First-principles data

Crystal; Symmetry; Functional; Remark; Spin moment of Mn [μB]; measured
HoMnO3; P63cm; HSE06+D3; 4f moments left out; 3.22; ordered moment = 3.1 μB (for Mn, 2 K, neutron powder diffraction)